Computed values

- NaLi2As in P-3m1, #164: r2SCAN+rVV10 ρ 2.51 g/cm³, ΔE vs. competing phases 8 meV atom⁻¹, atomisation energy per atom 2.58 eV/atom
- KCo2O3 in Cc, #9: r2SCAN+U+rVV10 largest site-resolved magnetic moment 2.73 μ_B, magnetization 0.14 T, magnetic energy difference ΔE = E_other − EFM (lowest-energy other order) -137 meV per magnetic atom
- CuCo(SeO3)2 in P21/c, #14: a test of r2SCAN+U's magnetic order (no splitting calculated) average altermagnetic splitting ⟨ΔE⟩ from HSE06 0.000 eV
- Ta2WCu in P4/mmm, #123: MACE-MPA-0 (machine-learned potential) bulk elastic modulus 217 GPa
- Fe in Im-3m: LDA net magnetization 1.96 Bohr magnetons per atom; vs measured: saturation moment per atom = 2.22 μB (magnetization)
- LiErS2 in P63mc, #186: r²SCAN (remark: 4f moments left out) net magnetization 0.00 Bohr magnetons per atom
- stannite Cu2MnSnSe4 in I-42m, #121: MACE-MPA-0 (machine-learned potential) atomic volume 24.3 Å³/atom
- SrLuMgInSe5 in Cmc21, #36: r2SCAN+rVV10 ρ 5.90 g/cm³, ΔE vs. competing phases 40 meV atom⁻¹, atomisation energy per atom 4.34 eV/atom
- rhombohedral Sb in R-3m, #166, (10-10)-plane biaxial strain: -2.25%: GGA-PBEsol (remark: doubtful: the k-mesh, or the interpolation on it, may be too coarse) D(E) averaged from about 0.2 eV below to about 0.2 eV above EF 0.116 states/eV per atom
- CaRh2B2 in Fddd: r2SCAN, from the optical spectrum conduction-electron plasma energy 2.40 eV
- BeTi2N3 in P63mc, #186: r2SCAN+rVV10 atomic volume 9.0 Å³/atom
- WReB4 in Pmma, #51: r²SCAN atomic volume 9.3 Å³/atom
- NbTa2C3 in P-3m1, #164: r²SCAN in-plane ρλ product 7.382 10⁻¹⁶ Ω m², c-axis resistivity–mean free path product 7.956 10⁻¹⁶ Ω m², Hill-averaged Poisson ratio 0.222, longitudinal acoustic velocity (polycrystalline average) 7.190 km s⁻¹, transverse sound velocity vt of the polycrystalline aggregate 4.299 km s⁻¹, θD from the mean sound velocity 633.9 K
- KFe2SbO5 in R3, #146: r2SCAN+U ρ 4.22 g/cm³, ΔE vs. competing phases 56 meV atom⁻¹
- ThAg2 in P6/mmm: GGA-PBE formation enthalpy -0.18 eV/atom
- SiGeO4 in I41md: GGA-PBEsol transverse sound velocity vt of the polycrystalline aggregate 5.557 km s⁻¹, θD from the mean sound velocity 894.2 K
- HfAu2In in Fm-3m, #225: PET-OMAD-S (machine-learned potential) bulk elastic modulus 138 GPa
- BaBeSi2O6 in P21: r²SCAN atomic volume 12.2 Å³/atom
- Ti4S4Te3Se, free-standing 2D crystal: HSEsol (remark: doubtful) IP 4.80 eV
- HfC in Fm-3m, #225, fixed TaC cell: SCAN D(E) averaged from about 0.2 eV below to about 0.2 eV above EF 0.122 states/eV per atom
- CsNbO2F2 in P31m: G0W0 with the Bethe-Salpeter equation (from r2SCAN) (remark: estimated for the indirect exciton, with the direct one at 4.30 eV) calculated Eg^opt (G0W0+BSE) 3.64 eV
- RbB5C in Pm, #6: r²SCAN ρ 3.46 g/cm³, ΔE vs. competing phases 8 meV atom⁻¹, atomisation energy per atom 5.72 eV/atom
- Li3Ag9Au4Te8 in C2: r2SCAN+rVV10 formation enthalpy -0.27 eV/atom
- YCuW2O8 in P-1, #2: HSE06 calculated min. direct gap 2.58 eV